compound, space group, system, measured, theory, remark, result
F7O5V4, "P1, #1", -, -, HSE06, -, calculated direct band gap 2.69 eV
ternary skutterudite Ge3Rh2Se3, "R-3, #148", "selenium vacancy defect, site (0.02, 0.19, 0.33), multiplicity 18, Wyckoff letter f", -, r²SCAN with HSE06 band edges, -, number of singly occupied orbitals in the 0 charge state 0.00; number of singly occupied orbitals in the -1 charge state 1
AlBaPd, "P4/nmm, #129", -, -, r²SCAN+rVV10, -, ρλ along the worst axis 73.7 ×10⁻¹⁶ Ω m²
Hf2PdTi, "P4/mmm, #123", -, -, r2SCAN, "metallic, and in good metals electrons carry most of the heat", K/μ 2.74; longitudinal wave velocity 4.10 km s⁻¹; transverse wave speed cT 2.03 km s⁻¹; vm 2.28 km s⁻¹; θ_Debye 255 K; minimum lattice thermal conductivity 0.64 W/(m·K)
BaBi2HfO6, "R3, #146", +0.75% [0001]/[1-100] shear strain, -, PBEsol, -, total energy per atom referenced to zero strain 0.070 meV per atom; τ_shear 0.195 GPa
B5Bi3O12, "Pnma, #62", "bismuth vacancy defect, Wyckoff position 4c at (0.04, 0.25, 0.19), growth conditions giving the defect its lowest formation energy", -, r²SCAN+rVV10 with HSE06 band edges, -, midgap formation energy 1.53 eV
amorphous C0.7Si0.3 (ρ = 2.154 g/cm³), -, -, -, r²SCAN+rVV10, a learned potential made the glass; this method failed its lab check; its conductivities tend to be low, Allen–Feldman thermal conductivity κAF at room temperature 0.988 W/(m·K); thermal diffusivity (300 K) 0.595 mm²/s
AlO4Ta, "I41md, #109", interstitial hydrogen, -, r²SCAN with HSE06 band edges, -, "ZPL for capture of a valence-band hole (initial charge state 0) 3.65 eV; reorganization energy for hole capture by the q = 0 defect 1.02 eV; average phonon energy ⟨ħω⟩ for hole trapping at a defect of charge 0 81 meV; S (Huang–Rhys, lower bound) for h⁺ capture at q = 0 12.5; classical NMP hole-capture barrier (initial charge state 0) 1.70 eV; PL band maximum ħω_max for radiative capture of a VBM hole in charge state 0 2.63 eV"
MgO3Zn2, "P-3m1, #164", -, "MgO3Zn2 (alloy, P63mc): band gap 3.99 eV (film, optical transmission)", HSE06, -, calculated direct band gap 3.76 eV; calculated electronic band gap Eg with SOC included 3.75 eV
NaPaSSe2, "Cmcm, #63", -, -, r²SCAN+rVV10 shifted to the HSE06 gap, -, long-wavelength refractive index 2.66; electronic part of the relative permittivity (εel) 7.07; real refractive index (589 nm) 3.09; long-wavelength birefringence 0.342; optical anisotropy Δn (589 nm) 0.533; lowest photon energy with direct absorption coefficient α_dir ≥ 1 μm⁻¹ 2.37 eV
Hg2O7S2, "P2, #3", -, -, r2SCAN, -, V/N 18.8 Å3/atom
InLa3Zn2, "P4/mmm, #123", -, -, r2SCAN, -, ε2^inter(0.5 eV) 46; ε2^inter(0.75 eV) 31; ε2^inter(1 eV) 31; ε2^inter(1.25 eV) 35; ε2^inter(1.5 eV) 30; ε2^inter(2 eV) 22
INbO2, "Pnma, #62", calculated at 600 K, -, r²SCAN+rVV10, -, lattice thermal conductivity (κl) along [100] 0.70 W/(m·K); κL along b 5.6 W/(m·K); LTC along the c-axis 6.2 W/(m·K)
NbO5Ta, "Cc, #9", calculated at 600 K, -, r2SCAN, -, size of cubic forces relative to harmonic forces in per cent for classical thermal motion 19; four-phonon share of heat-carrying phonon scattering in per cent 18; percent of lattice heat conduction due to interband phonon tunneling 45
CaO, -, -, "band gap 6.9 eV (direct, from optical data)", HSE06+D3, -, calculated band gap 5.31 eV
Pd3Sc4, "R-3m, #166", -, -, r2SCAN, -, mean Bader basin volume V_Bader of Sc 12.3 Å³; mean Bader basin volume V_Bader of Pd 29.6 Å³